First-principles data

Task: estimate the Meep, on PBEsol result for orthorhombic Ca$_{3}$Ni$_{4}$Si$_{4}$ (space group #71) (gap: HSE06).
Answer: mask-induced best-focus difference between two pitches 6.7 nm and image contrast of the mask's dense lines 96.3 %

Q: What does r²SCAN+rVV10 give for Al$_{0.68}$Ti$_{0.19}$Ba$_{0.13}$O$_{x}$ glass (remark: a learned potential made the glass; this method failed its lab check; its conductivities tend to be low)?
A: The 100 K thermal conductivity by the Allen-Feldman (AF) method is 0.437 W/m-K, the 150 K thermal conductivity by the Allen-Feldman (AF) method is 0.659 W/m-K, the 200 K thermal conductivity by the Allen-Feldman (AF) method is 0.825 W/m-K, the 250 K thermal conductivity by the Allen-Feldman (AF) method is 0.948 W/m-K, the 400 K thermal conductivity by the Allen-Feldman (AF) method is 1.16 W/m-K and the 500 K thermal conductivity by the Allen-Feldman (AF) method is 1.22 W/m-K.

Q: What does DFT (r2SCAN) give for La2YAlO (space group P4/mmm)?
A: The size of the O NMR quadrupolar coupling C$_{Q}$ is 0.247 MHz and the highest pure quadrupole resonance frequency of oxygen is 0.074 MHz.

Q: What does r²SCAN+rVV10 give for rhombohedral PtTe$_{4}$ (space group #166)?
A: The atomic volume is 27 Å³/atom.

Task: estimate the r²SCAN+U result for triclinic MgMn$_{4}$O$_{8}$ (space group #2).
Answer: elastic stiffness constant C$_{11}$ 121 GPa, elastic stiffness constant C$_{12}$ 64.8 GPa, elastic stiffness constant C$_{13}$ 51.9 GPa, elastic stiffness constant C$_{22}$ 292 GPa, elastic stiffness constant C$_{23}$ 86.7 GPa and elastic stiffness constant C$_{33}$ 263 GPa

Task: estimate the DFT (r2SCAN) result for a random alloy of Ga0.75P0.25N (space group P63mc) (remark: The cell didn't keep the structure that is given, since its atoms moved up to 1.6 Å from their sites, so its values are those of a distorted form).
Answer: formation energy per atom -0.3 eV per atom

Q: What does DFT (r2SCAN) give for Mg8IrPd40Sb7 (space group I4/mmm) (remark: the magnetic order is undecided)?
A: The spontaneous magnetization is 0.03 T, the magnitude of the spin polarisation P at the Fermi energy is 11 % and the E(lowest non-FM order) − E(FM) is 0.0 meV per magnetic atom.

Task: estimate the hybrid DFT (HSE06) result for monoclinic AgCrBr$_{4}$ (space group #10).
Answer: calculated single-layer band gap 1.58 eV

Task: estimate the DFT (r2SCAN) result for B2 MnNi.
Answer: maximum magnetic moment on an individual atom 3.78 μ_B, spontaneous magnetization 2.25 T, magnitude of the spin polarisation P at the Fermi energy 39 % and E(lowest non-FM order) − E(FM) 139 meV per magnetic atom

Q: What does DFT (r2SCAN) give for D022 niobium trialuminide (T = 300 K)?
A: The cubic-to-harmonic force ratio in percent at classical thermal displacements is 11, the four-phonon percentage of the total scattering rate of heat-carrying phonons is 11 and the tunnelling contribution as a percentage of thermal conductivity is 0.00.

Q: What does PET-OMAD-S (machine-learned potential) give for Cd3Hg3S2Se4 (space group P1)?
A: The atomic volume is 27 Å³/atom.

Q: What does PET-OMat-S (machine-learned potential) give for RhAg4 (space group I4/m) (+2.4% uniaxial strain along [001]) (remark: without LO-TO splitting)?
A: The highest Γ-point phonon frequency is 164 cm^-1.

Task: estimate the DFT (r2SCAN) result for PdCuGa5 (space group C2/c).
Answer: size of the Cu NMR quadrupolar coupling C$_{Q}$ 10.0 MHz and highest pure quadrupole resonance frequency of copper 5.13 MHz

Q: What does DFT (r2SCAN) give for Ba in dilute solid solution in tetragonal pentatungsten trisilicide (remark: it replaces W)?
A: The enthalpy of dissolution per solute atom at saturation is 7.00 eV and the volume change of the host lattice is 15.5 Å³ per solute atom.

Q: What does DFT (r2SCAN) give for monoclinic CsCr$_{2}$SnO$_{8}$ (space group #12)?
A: The ⟨μ$_{spin}$(Cr)⟩ including induced moments is 0.50 μ_B.

Task: estimate the DFT (r2SCAN) result for tetragonal Rh$_{2}$Pt$_{9}$Cu (space group #123).
Answer: EFG V$_{zz}$ (Rh) 0.69 ×10²¹ V/m², asymmetry parameter of the electric field gradient at Rh 0.00, EFG V$_{zz}$ (Cu) 0.85 ×10²¹ V/m², asymmetry parameter of the electric field gradient at Cu 0.00, size of the Cu NMR quadrupolar coupling C$_{Q}$ 4.54 MHz and highest pure quadrupole resonance frequency of copper 2.27 MHz

Q: What does DFT (r2SCAN) give for rhombohedral CoPdPt$_{2}$Se$_{6}$ (space group #148)?
A: The D$_{calc}$ is 8.395 g/cm³, the mean NN distance is 2.457 angstrom, the a is 6.357 angstrom, the c is 17.45 angstrom, the mean Pd–neighbor distance (7 nearest neighbors) is 2.712 angstrom and the mean Pt–neighbor distance (7 nearest neighbors) is 2.594 angstrom.

Q: What does hybrid DFT (HSE06) give for monoclinic Rb$_{2}$TaCl$_{4}$F$_{2}$ (space group #12)?
A: The max abs(m) in Ta atomic spheres is 0.34 μ_B.

Q: What does r²SCAN+SOC give for orthorhombic CaGeS$_{2}$ (space group #26)?
A: The SOC-induced valence-band spin splitting is 6 meV, the spin splitting of the conduction band is 0.00 meV and the k-linear conduction-band spin-splitting coefficient is 0.23 eV Å.

Q: What does DFT (r2SCAN) give for orthorhombic SrRuO$_{3}$ (monostrontium ruthenate) (space group #20)?
A: The ω$_{p}$ is 1.65 eV, the root mean square (RMS) electron velocity on the Fermi surface is 2.01 ×10⁵ m/s, the resistivity–mean free path product (ρλ) is 38.2 ×10⁻¹⁶ Ω m², the minimum plasma frequency is 1.22 eV, the highest plasma frequency ω$_{p}$ in any direction is 1.91 eV and the ρλ product along the best axis is 28.6 ×10⁻¹⁶ Ω m².
Experiment gives SrRuO3 (Pnma) a plasma energy of 3.41 eV (film, Drude-Lorentz fit to ellipsometry).

Q: What does HSE06+SOC give for electrons in Ag5AsSe4 (space group P1)?
A: The thermopower at 300 K for a doping level of 1e+18 cm⁻³ is -438 uV/K, the thermopower at 300 K for a doping level of 1e+19 cm⁻³ is -250 uV/K, the thermopower at 300 K for a doping level of 1e+20 cm⁻³ is -102 uV/K and the thermopower at 300 K for a doping level of 1e+21 cm⁻³ is -52 uV/K.

Q: What does DFT-PBEsol give for orthorhombic LaNiAg (space group #63)?
A: The shear modulus of elasticity is 26 GPa and the Young's modulus is 71 GPa.

Task: estimate the DFT (r2SCAN) result for monoclinic WMo$_{2}$ (space group #12).
Answer: ω$_{p}$ 7.63 eV, root mean square (RMS) electron velocity on the Fermi surface 8.45 ×10⁵ m/s, resistivity–mean free path product (ρλ) 7.56 ×10⁻¹⁶ Ω m², minimum plasma frequency 7.49 eV, highest plasma frequency ω$_{p}$ in any direction 7.74 eV and ρλ product along the best axis 7.18 ×10⁻¹⁶ Ω m²

Task: estimate the DFT (r2SCAN) result for tetragonal La$_{2}$Ni$_{4}$GeP$_{3}$ (space group #99).
Answer: reflectivity for light of wavelength 450 nm 40 %, reflectivity for light of wavelength 550 nm 46 %, reflectivity for light of wavelength 633 nm 53 % and reflectivity for light of wavelength 650 nm 53 %